According to r2SCAN+U, Ca2NiTeO6 (P2_1/c) has a bulk modulus of 151 GPa.
According to HSE, LaMg (Imma) (lattice parameters set to LaIn values) has a calculated band-gap energy of 0.00 eV. In experiments on unstrained LaMg (Pm-3m), the band gap is 0 eV (a metal, no gap).
According to r²SCAN, YCo4Si2(100) surface (P4_2/mnm) has a γ_surf of 2.02 J/m².
According to r²SCAN, Nb4GaSiC2 (P-6m2) has an EFG tensor eigenvalue Vzz for Ga of -13.3 ×10²¹ V/m², a η of the EFG at Ga of 0.00, a Ga NQCC (absolute value) of 55.1 MHz, a frequency of the uppermost Ga NQR line of 27.5 MHz, an EFG tensor eigenvalue Vzz for Si of -5.33 ×10²¹ V/m² and a η of the EFG at Si of 0.00.
At the GGA-PBEsol level, CaMg2NSb (P4/mmm) shows a mean atomic volume of 18.3 A^3/atom.
At the GGA-PBEsol level, Y2ZnNi3 (R-3m) shows a lowest q = 0 optical phonon frequency ν_opt (minus sign if imaginary) of 67.96 cm^-1.
According to r²SCAN, ScIr2Zn (P4/mmm) has a Zn NQCC (absolute value) of 1.24 MHz and a frequency of the uppermost Zn NQR line of 0.373 MHz.
According to HSE, V on Si's site in amorphous Na2Si2O5 (mean over sites) (remark: this method failed its lab check; a learned potential made the glass; HSE06 spreads holes too much in silica) has an effective Hubbard U in charge state 0 of 2.05 eV and an effective Hubbard U in charge state -1 of 1.70 eV.
According to r²SCAN, KPuN2 (R-3m) has a transport spin polarisation of 100 %.
According to r²SCAN, Sc2MnRh5B2 (P4/mbm) (remark: metallic, and in good metals electrons carry most of the heat) has a Pugh's ratio B/G of 2.09, a compressional wave velocity of 6.18 km/s, a shear-wave speed cs of 3.34 km/s, an average sound speed v_avg of 3.73 km/s, a Debye temperature of 469 K and a minimum lattice thermal conductivity of 1.3 W/m·K.
According to r²SCAN, Ta3Nb3Ru2 (Immm) has a mean atomic volume of 16.8 A^3/atom.
At the HSE level, C4H6N4O (P2_1/c) shows a calculated direct band gap of 5.05 eV and a calculated band gap with SOC of 4.99 eV.
According to r²SCAN, Co2VSi(111) surface (Fm-3m) has a γ_surf of 2.73 J/m².
At the SevenNet-l3i5 (machine-learned potential) level, Mn6CoNi3 (P4mm) shows an isotropic shear modulus μ (Hill approximation) of 91.44 GPa, a Young's modulus E in the Hill approximation of 231.6 GPa, an elastic modulus C11 of 268.8 GPa, an elastic modulus C12 of 43.69 GPa, an elastic modulus C13 of 155.5 GPa and an elastic modulus C33 of 318.1 GPa.
At the r²SCAN level, Pd5SnBi (P4/mmm) shows an EFG tensor eigenvalue Vzz for Sn of -5.00 ×10²¹ V/m², a η of the EFG at Sn of 0.00, an EFG tensor eigenvalue Vzz for Bi of -0.45 ×10²¹ V/m², a η of the EFG at Bi of 0.00, a Bi NQCC (absolute value) of 4.59 MHz and a frequency of the uppermost Bi NQR line of 0.766 MHz.
According to r2SCAN+U, FeSiO3 (C2/c) has a net magnetization of 0.00 μ_B/atom.
At the HSE level, RbPb2F5 (Immm) shows a calculated direct band gap of 5.24 eV and a calculated band gap with SOC of 4.81 eV.
At the r²SCAN level, Y4C2F (Imma) shows an imaginary part of the dielectric constant due to interband transitions at 3 eV of 5.7 and an imaginary part of the dielectric constant due to interband transitions at 5 eV of 5.2.
At the r2SCAN with spin–orbit coupling level, electrons in PtSi3P2 (P1) (remark: The undoped crystal's own electrons and holes change the coefficient by 10 μV/K or more up to 10¹⁸ per cm³ at 900 K, and the second set's often at heavier doping and lower temperature too. Those values hang on the gap, and on giving electrons and holes the same relaxation time. r2SCAN usually makes a gap too narrow. HSE06 gives these bands a gap of 1.00 eV) shows a peak relaxation-time-normalized power factor at 300 K with S at least 100 μV K⁻¹ in absolute value of 3.7 ×10¹⁰ W/(m K² s).
At the r²SCAN level, the (11-20) surface of Hf4C2SbAs (P-6m2) (8.4 Å film) shows an average distance from each atom to its closest neighbor of 2.355 angstrom, a vertical distance between the film's topmost and bottommost nuclei of 7.670 angstrom and a separation of the closest pair of atoms of 2.158 angstrom.
According to GGA-PBEsol, cotunnite HfO2 has a mean atomic volume of 9.8 A^3/atom. When HfO2 (P21/c) is measured, the volume is 11.53 Å³/atom (diffraction).
According to r2SCAN+rVV10, Tl3La2USe6 (C2/m) has a magnitude of ms(U) with SOC of 2.48 Bohr magnetons.
At the r²SCAN level, recoil-free γ-ray resonance absorption by iridium-193 in Ca2Ni4IrSb3 (P-4m2) shows an Ir Mössbauer isomer shift with respect to iridium metal of 0.32 mm/s.
According to r²SCAN, Au6Zn2In (C2/m) has a R(450 nm) of 73 %, a R(550 nm) of 83 %, a R(633 nm) of 84 % and a R(650 nm) of 84 %.
At the r²SCAN level, PbCuScSe2S (Cmcm) shows a dNN(Cu–S) of 2.32 angstrom, a dNN(Cu–Se) of 2.43 angstrom, a dNN(Sc–S) of 2.62 angstrom and a dNN(Pb–S) of 3.03 angstrom.
According to r2SCAN+U+rVV10, CdI2-type CoBr2(10-11) surface (terminated by Br over Co) has a Co magnetic moment (topmost sites, within atomic spheres) of 2.64 Bohr magnetons.
At the r²SCAN level, Mg15Zn (P-6m2) shows an ε′(633 nm) of -34 and an imaginary permittivity ε″ at 633 nm of 9.6.
According to r2SCAN with HSE06 band edges, TiRu/GaAs(110) (remark: this method failed its lab check) has an n-type Schottky barrier of 0.40 eV and a p-type Schottky barrier of 0.82 eV.
At the r2SCAN+rVV10 level, CsCdIrBr6 (P312) shows a mean Bader effective charge QB of Cs of 0.87 e, a mean Bader effective charge QB of Cd of 1.06 e, a mean Bader effective charge QB of Ir of 0.73 e and a mean Bader effective charge QB of Br of -0.44 e.
At the r2SCAN+U level, C8H8N2Na2O14U (P-1) shows a stiffness coefficient c11 of 43.4 GPa, a stiffness coefficient c12 of 29.4 GPa, a stiffness coefficient c13 of 23.0 GPa, a stiffness coefficient c22 of 54.1 GPa, a stiffness coefficient c23 of 18.7 GPa and a stiffness coefficient c33 of 57.9 GPa.
At the r2SCAN+U+rVV10 level, Cu3B2O6 (Cmmm) shows a net magnetization of 0.00 μ_B/atom.
At the HSE level, paralaurionite (Pb(OH)Cl) shows a calculated band-gap energy of 3.78 eV.